DFT results

Calculations on Fe2 K1 O4 Rb1 (C222₁, #20) with r2SCAN yield a volume of 16.6 Å³/atom.
Calculations on antifluorite Li2S (Fm-3m) with PBE yield a volume of 15.5 Å³/atom. As measured, it has a volume of 15.62 Å³/atom (diffraction).
With PBE, we obtain for fcc silver a volume of 17.8 Å³/atom. When Ag (Fm-3m) is measured, the volume is 17.06 Å³/atom (diffraction).
Calculations on F5 K1 Tl4 (I4/m, #87) with r2SCAN yield a volume of 21.4 Å³/atom.
With r2SCAN, we obtain for Ti₂CH₃ (P3̄m1, #164) a volume of 7.0 Å³/atom.
With PBEsol, we obtain for Ag2 O4 Pb1 Pd1 (I4̄m2, #119) a volume of 13.4 Å³/atom.
Calculations on Al1 Cs2 F6 Li1 (P3̄m1, #164) with r2SCAN+rVV10 yield a volume of 16.0 Å³/atom.
With r2SCAN, we obtain for Be1 Ni1 O3 (P6₃/mmc, #194) (no spin) a volume of 10.8 Å³/atom.